Simulation summary

crystal & symmetry & case & functional & remark & result & measured \\
\hline
MgZnO2 & R-3m & - & DFT-HSE06 & - & computed energy gap 4.46 eV & MgZnO2 (alloy, P63mc): band gap 4.5 eV (film) \\
Ca$_2$InAsN$_4$ & No. 31 & - & DFT-HSE06 & - & computed energy gap 2.19 eV & - \\
Nb$_3$V$_8$In & No. 156 & - & DFT-r2SCAN & - & n(In 5p) per atom summed over filled states 2.7; occupied In 5p band center relative to the Fermi level -2.82 eV & - \\
HoBe$_{13}$ & No. 226 & Be and Ho on each other's sites, charge: 0 & DFT-r2SCAN & ends as another defect, in which an exchanged atom lies far from the site that it was given & E$_f$ (close antisite pair) 5.78 eV & - \\
In5Pb3 & P4/mmm & - & DFT-r2SCAN & - & bare plasma frequency ω$_{pl}$ 8.11 eV; root-mean-square Fermi velocity 12.2 ×10⁵ m/s; resistivity–mean free path product (ρλ) 9.64 ×10⁻¹⁶ Ω m²; minimum unscreened plasma frequency 7.65 eV; largest principal plasma frequency 8.33 eV; resistivity × MFP along the best axis 8.94 ×10⁻¹⁶ Ω m² & - \\
NiZrO$_3$ & No. 148 & - & PBEsol+U & - & magnetization M 0.40 μB/atom & - \\
SrPtAuSb2 & P21/m & 121Sb Mössbauer spectrum & DFT-r2SCAN & - & mean IS (vs. InSb) 0.03 mm/s & - \\
Pt & No. 225 & - & Meep, on r2SCAN & - & image contrast of the mask's dense lines 98.0 %; mask-induced best-focus difference between two pitches 7.6 nm & - \\
FeAsO$_4$ & No. 181 & - & DFT-HSE06 & - & computed energy gap 4.51 eV & - \\
NaLi$_2$PuCl$_8$ & No. 2 & - & r2SCAN+U & - & magnetization M 0.25 μB/atom & - \\
TiPN$_3$ & No. 38 & - & DFT-r2SCAN & - & V$_{zz}$(Ti) 8.79 ×10²¹ V/m²; η$_Q$(Ti) 0.30; size of the Ti NMR quadrupolar coupling C$_Q$ 52.5 MHz; highest zero-field quadrupole resonance frequency of the Ti nuclei 11.1 MHz; V$_{zz}$(P) -4.64 ×10²¹ V/m²; η$_Q$(P) 0.22 & - \\
Ba$_2$Cu$_2$CmNbO$_8$ & No. 123 & - & r2SCAN shifted to the HSE06 gap & - & refractive index perpendicular to the c axis at 589 nm 2.99; refractive index along the c axis at 589 nm 2.30 & - \\